Simulation summary

CdMgSSe [No. 160], neutral sulfur-on-selenium antisite (SSe), supercell size: 28 atoms by DFT (LDA) => calculated largest energy gap near the Fermi level 1.201 eV, calculated energy gap between occupied and unoccupied states 1.201 eV
WSeS [C2/m], Br substituting for S (site 1 of 2), 1 in 8 by r2SCAN+rVV10 => calculated largest energy gap near the Fermi level 0.709 eV, calculated energy gap between occupied and unoccupied states 0.000 eV [experiment: WSeS (P3m1): optical gap = 1.89 eV (film, 1 layer, 4 K, reflectance contrast and photoluminescence)]
Mg₇ZnO₈ [No. 10], magnesium-site lithium (LiMg) (site 3 of 5), 14.3% Li substitution by optB88-vdW => calculated largest energy gap near the Fermi level 3.939 eV, calculated energy gap between occupied and unoccupied states 0.000 eV
ceric oxide [No. 141], neutral fluorine interstitial (Fᵢ), supercell size: 30 atoms by r2SCAN+D3(BJ)-ATM => calculated largest energy gap near the Fermi level 2.150 eV, calculated energy gap between occupied and unoccupied states 0.000 eV [experiment: undoped CeO2 (cubic, Fm-3m): band gap = 3.2 eV]
lanthanum oxyselenide [No. 164] by DFT-r2SCAN => calculated largest energy gap near the Fermi level 2.783 eV, calculated energy gap between occupied and unoccupied states 2.783 eV
Si₃Ge₅ [No. 156] by DFT-HSE06 => calculated largest energy gap near the Fermi level 0.958 eV, calculated energy gap between occupied and unoccupied states 0.958 eV
MgZn₅O₆ [No. 156] by PBE0@PBE => calculated largest energy gap near the Fermi level 3.423 eV, calculated energy gap between occupied and unoccupied states 3.423 eV